At the r²SCAN+U level, Ba3CaMo2O9 [C2] shows a net magnetic moment μ of 0.00 μ_B/atom. At the r²SCAN shifted to the HSE06 gap level, YCuSnSeS2 [Cmcm] shows a calculated blueshift of the absorption onset from the bandgap of 0.61 eV, an absorption threshold for vertical transitions at α = 10 μm⁻¹ of 2.77 eV, an optical absorption coefficient for vertical transitions at a wavelength of 589 nm of 0.00 per μm and a maximum theoretical PV efficiency for a 0.5-micrometer-thick absorber (direct absorption only) of 12.1 %. According to r²SCAN with the coupling to phonons, ζ′-SnAu5 has a r2SCAN Sommerfeld coefficient of 6.07 mJ/(mol K²). According to r2SCAN, PtPdRuNb [Pmmm, No. 47] has an Im ε_inter at ħω = 3 eV of 28 and an Im ε_inter at ħω = 5 eV of 8.3. According to a fit to the RPA's screening (on r²SCAN's bands), chalcopyrite ZnSiAs2 has an inverse screening length μ of 1.22 Å⁻¹. According to r2SCAN, AlHo3C [Pm-3m, No. 221] has an absorption cross section per unit volume of a small sphere in water from 400 to 700 nm of 11 μm²/μm³ and an absorption cross section per unit volume of a small sphere in water from 700 to 1350 nm of 4.9 μm²/μm³. According to r2SCAN, LaMg2CrH8 [P-3m1] has an electron eff. mass (ab plane) of 1.8 m₀ and a c-axis electron effective mass of 0.98 m₀. According to LDA, PtAg [P4/nmm, No. 129] (same cell size and shape as RuPt) has a DOS near EF (about ±0.2 eV) of 0.752 states/eV per atom and an average electron speed at the Fermi level of 4.676 10⁵ m/s. According to r2SCAN, SnGa3Zn2 [Cmcm, No. 63] has a CIELAB lightness of 95, a CIELAB a* of 0.00, a b* of 0.00 and a CIELAB chroma C* of 1. According to r2SCAN, Sn3PdCa [I4mm, No. 107] has a formation energy per atom of -0.49 eV/atom. According to HSE06, AgSnI3 [P1] has a calculated minimum direct band gap of 2.126 eV. According to r2SCAN, the a-ZrO2–crystalline Ta3W interface (remark: a learned potential made the glass; this method failed its lab check) has an EWF of 3.616 eV. At the r2SCAN level, NiMn5 [Amm2, No. 38] shows a rigidity modulus of 58 GPa and a Young's modulus of 144 GPa. According to r2SCAN, B4As3P [Pmn21] has a volumetric mass density of 4.72 g/cm3 and a cohesive energy of 4.76 eV/atom. According to r²SCAN+U, cubic spinel Fe2CoO4 has a bulk modulus K of 183 GPa. In experiments on it, the bulk modulus is 185.7 GPa (single crystal, from measured single-crystal elastic constants). At the r2SCAN level, Pd6Fe [C2/m, No. 12] shows an orbital-resolved DOS at EF for Fe 3d (eV⁻¹ per Fe atom) of 0.49 and an orbital-resolved DOS at EF for Pd 4d (eV⁻¹ per Pd atom) of 0.67. At the r²SCAN+rVV10 and r²SCAN level, Ga4Ba5Se10 [Fmm2, No. 42] shows an elastic constant C44 of 28.2 GPa, an elastic constant C55 of 19.1 GPa and an elastic constant C66 of 30.0 GPa. According to r2SCAN, PtSrGe2Si [I4mm, No. 107] has a per-atom electron population of the occupied Si(3p) states of 2.9 and a DOS-weighted average of E − EF over occupied Si 3p states of -3.60 eV. According to HSE06, cubic NiP2 has a net magnetic moment μ of 0.00 μ_B/atom. At the r²SCAN + SOC level, Cu7BaK3S6 [C2/m, No. 12] (remark: The undoped crystal's own electrons and holes change the coefficient by 10 μV/K or more up to 10¹⁸ per cm³ at 300 K, up to 10¹⁹ at 600 K and up to 10²⁰ at 900 K, and the second set's often at heavier doping and lower temperature too. Those values, of which some even have their sign reversed, hang on the gap, and on giving electrons and holes the same relaxation time. r2SCAN usually makes a gap too narrow. HSE06 gives these bands a gap of 1.12 eV) shows a Seebeck coefficient S of the undoped material in its most conductive direction at 300 K of -227 μV/K, a Seebeck coefficient S of the undoped material in its most conductive direction at 600 K of -136 μV/K, a Seebeck coefficient S of the undoped material in its most conductive direction at 900 K of -107 μV/K, an undoped Seebeck coefficient along the second-best conducting direction at 300 K of -222 μV/K, an undoped Seebeck coefficient along the second-best conducting direction at 600 K of -129 μV/K and an undoped Seebeck coefficient along the second-best conducting direction at 900 K of -100 μV/K. According to r2SCAN, Nb2Ta2C3 [C2/m, No. 12] has a resistivity–mean free path product along the worst axis of 16.9 ×10⁻¹⁶ Ω m². According to r2SCAN, M'-fergusonite TaEuO4 has a bandgap pressure coefficient αP of 20.1 meV/GPa, a calculated V(dE_g/dV) of -2.99 eV, a calculated derivative of the smallest direct gap with respect to ln V of -2.18 eV, a slope of ln(magnetic moment) vs. ln(volume) of 0.08 and a bulk modulus −V(∂P/∂V) of 149 GPa. At the r2SCAN level, Zn2Ca [P6_3/mmc, No. 194] shows a λ of 0.42, a proportion of the total e-ph coupling strength λ carried by the three lowest-lying branches of 18 %, a superconducting Tc of 0.34 K, a superconducting critical temperature Tc (anisotropic calculation) of 0.37 K, a Tc^McMillan of 0.38 K and an Allen-Dynes superconducting critical temperature of 0.39 K. At the PET-OMat-S (machine-learned potential) level, RuNi3Al4 [P4/mmm] shows a single-crystal elastic constant C44 of 121.4 GPa, a Poisson's ratio νH in the Hill approximation of 0.275, a longitudinal sound speed in the polycrystalline material of 6.675 km s⁻¹, a polycrystalline shear wave velocity of 3.718 km s⁻¹ and a ΘD (elastic) of 532.0 K.